{"formula": "Cr2B3", "sg": "Cmcm", "case": "-0.5% uniaxial strain along [010]", "xc": "GGA-PBEsol", "volume [Å³/atom]": 7.6, "experiment": "unstrained Cr2B3 (Cmcm): volume = 8.10 Å³/atom (diffraction)"}
{"formula": "Y2AgC", "sg": "R-3m, #166", "xc": "r²SCAN", "density of states within about 0.2 eV of the Fermi level [states/eV per atom]": 0.871, "mean Fermi velocity [10⁵ m/s]": 3.082, "Drude plasma energy (mean over directions) [eV]": 3.542, "Drude plasma energy (in the basal plane) [eV]": 3.848, "Drude plasma energy (along c) [eV]": 2.834, "resistivity times mean free path, ρλ (mean over directions) [10⁻¹⁶ Ω m²]": 13.65}
{"formula": "ordered Sr0.5Ca0.5Te2", "sg": "P4/nbm, #125", "case": "+1.6% uniaxial deformation along [110], cell otherwise fixed", "xc": "HSE", "mean distance to the nearest neighbour [Å]": 2.981, "shortest distance from Ca to its first shell of neighbours [Å]": 3.331, "longest distance from Ca to its first shell of neighbours [Å]": 3.352}
{"formula": "TiO2(112) [I4_1/amd] with an Ir3Si(001) overlayer", "xc": "r²SCAN+rVV10 with HSE06 band edges", "remark": "this method failed a lab check: a barrier's change between two metals on one substrate", "electron barrier [eV]": 0.28, "hole barrier [eV]": 3.32}
{"formula": "ZrPS", "sg": "P4/nmm, #129", "xc": "r²SCAN", "resistivity times mean free path, ρλ (along c) [10⁻¹⁶ Ω m²]": 78.30}
{"formula": "H as an interstitial at the interface of Al(001) on Si(001)", "case": "1.69×10¹⁴ per cm²", "xc": "HSE", "remark": "an idealized interface; the same calculation in r2SCAN failed its lab check", "electron barrier [eV]": 0.87, "hole barrier [eV]": 0.28}
{"formula": "K2SiH2F4", "sg": "C2/m", "xc": "r²SCAN", "energy above hull [meV/atom]": 0.0, "cohesive energy [eV/atom]": 3.98, "density [g/cm³]": 2.59}
{"formula": "ZnIn2ZrN4", "sg": "I-4", "case": "on the lattice of ZnSc2ZrN4", "xc": "GGA-PBEsol", "remark": "without LO-TO splitting", "highest zone-center phonon frequency [cm-1]": 703}
{"formula": "Mg6Cu2In", "sg": "Immm", "xc": "r²SCAN", "reflectance (450 nm) [%]": 82, "reflectance (550 nm) [%]": 84, "reflectance (633 nm) [%]": 84, "reflectance (650 nm) [%]": 84}
{"formula": "SrCa2Sb2", "sg": "P-3m1", "xc": "SevenNet-l3i5 (machine-learned potential)", "bulk modulus [GPa]": 33}
{"formula": "Pt2Si(101) with a NbP(001) overlayer", "xc": "r²SCAN+rVV10", "shortest distance across [Å]": 2.71}
{"formula": "Zr2TiNi4P4", "sg": "Pm, #6", "xc": "r²SCAN", "remark": "metallic, and in good metals electrons carry most of the heat", "bulk over shear modulus": 1.84, "longitudinal sound speed [km/s]": 6.77, "transverse sound speed [km/s]": 3.80, "mean sound speed [km/s]": 4.23, "Debye temperature [K]": 520, "minimum lattice thermal conductivity [W/(m K)]": 1.4}
{"formula": "Ga3AlPAs3", "sg": "P3m1, #156", "xc": "PET-OMat-S (machine-learned potential)", "volume [Å³/atom]": 23.0}
{"formula": "Y2RuSi2", "sg": "C2/m", "xc": "r²SCAN", "elastic constant (C11) [GPa]": 167, "elastic constant (C12) [GPa]": 75.8, "elastic constant (C13) [GPa]": 52.1, "elastic constant (C22) [GPa]": 193, "elastic constant (C23) [GPa]": 73.4, "elastic constant (C33) [GPa]": 218}
{"formula": "ZnRe2O8", "sg": "P-3m1, #164", "xc": "r²SCAN+rVV10", "volume [Å³/atom]": 15.4}
{"formula": "KBaYSi2O7", "sg": "P21/c", "case": "interstitial H, in the growth that favours it most", "xc": "r²SCAN with HSE06 band edges", "formation energy with Fermi level at valence band top (charge +1) [eV]": -1.67, "formation energy with Fermi level at valence band top (charge 0) [eV]": 3.05, "formation energy with Fermi level at valence band top (charge -1) [eV]": 6.26}
{"formula": "BiTiRuO6", "sg": "P312", "xc": "Meep, on r²SCAN with the gap of HSE06", "wire-grid extinction ratio at 365 nm [dB]": 12.5, "wire-grid transmittance at 365 nm [%]": 77}
{"formula": "Ti2VMo3", "sg": "Cmmm", "xc": "r²SCAN", "permittivity at 633 nm (ε1)": -0.71, "permittivity at 633 nm (ε2)": 23}
{"formula": "KAuNpSe3", "sg": "Cmcm", "xc": "r²SCAN+rVV10", "energy above hull [meV/atom]": 0.0, "cohesive energy [eV/atom]": 4.23, "density [g/cm³]": 7.38, "formation energy with spin-orbit coupling [eV/atom]": -1.257}
{"formula": "HgZn2Te3", "sg": "Cc, #9", "case": "F substituting for Te, on the 4a site, fractional coordinates 0.14, 0.09, 0.39", "xc": "HSE", "transition level above valence band (+1/-1) [eV]": 0.90, "transition level below conduction band (+1/-1) [eV]": 0.54}
{"formula": "BP", "sg": "P63/mmc", "case": "at 2 GPa", "xc": "PET-OMat-S (machine-learned potential)", "lowest optical phonon at the zone centre (negative if imaginary) [cm⁻¹]": -467.4}
{"formula": "Cd3BeS4", "sg": "I-42m, #121", "case": "Be monovacancy", "xc": "r²SCAN with HSE06 band edges", "remark": "further charges may be stable", "unpaired electrons (charge +2)": 0.00, "unpaired electrons (charge 0)": 0.00, "unpaired electrons (charge -1)": 1, "unpaired electrons (charge -2)": 0.00}
{"formula": "Pb2ZrTiO6", "sg": "P4mm", "case": "Nb on Zr's site", "xc": "r²SCAN with HSE06 band edges", "remark": "further charges may be stable", "zero phonon line (hole capture at charge 0) [eV]": 2.83, "relaxation energy (hole capture at charge 0) [eV]": 0.68, "mean phonon energy (hole capture at charge 0) [meV]": 80, "lower bound on the Huang Rhys factor (hole capture at charge 0)": 8.4, "emission peak if radiative (hole capture at charge 0) [eV]": 2.16}
{"formula": "CrRh5Pd2", "sg": "I4/mmm, #139", "xc": "r²SCAN", "plasma frequency [eV]": 6.16, "rms Fermi velocity [×10⁵ m/s]": 4.44, "resistivity times mean free path [×10⁻¹⁶ Ω m²]": 6.22, "lowest plasma frequency [eV]": 5.38, "highest plasma frequency [eV]": 6.51, "resistivity times mean free path along best axis [×10⁻¹⁶ Ω m²]": 5.65}
{"formula": "CaRu2O6 (0001) surface", "sg": "P-31m, #162", "xc": "r²SCAN", "surface energy [J/m2]": 0.86}
{"formula": "BaAg2SiTeSe3", "sg": "P1, #1", "xc": "HSE", "theoretical band gap [eV]": 1.14}
{"formula": "Tl2PbNpF8", "sg": "I-4m2, #119", "xc": "r²SCAN+U", "magnetisation [T]": 0.16}
{"formula": "Mg6Ga5Sn", "sg": "Cmmm, #65", "xc": "r²SCAN", "interband ε2 (0.5 eV)": 30, "interband ε2 (0.75 eV)": 14, "interband ε2 (1 eV)": 47, "interband ε2 (1.25 eV)": 19, "interband ε2 (1.5 eV)": 9.3, "interband ε2 (2 eV)": 16}
{"formula": "ZnWO4(010) with a GeSe(100) overlayer", "xc": "r²SCAN+rVV10", "work of separation [J/m²]": 0.36, "shortest distance across [Å]": 2.90, "interface dipole [eV]": -0.11}
{"formula": "La2MgIr4Sn3", "sg": "P-4m2, #115", "xc": "r²SCAN", "elastic constant (C11) [GPa]": 163, "elastic constant (C12) [GPa]": 104, "elastic constant (C13) [GPa]": 110, "elastic constant (C33) [GPa]": 180, "elastic constant (C66) [GPa]": 37.3}
{"formula": "amorphous B31Fe56Sc13 alloy", "xc": "r²SCAN", "remark": "a learned potential made the glass", "density [g/cm³]": 6.06}
{"formula": "SrFeNb2N4", "sg": "Cmcm, #63", "xc": "r²SCAN", "formation energy [eV/atom]": -0.99}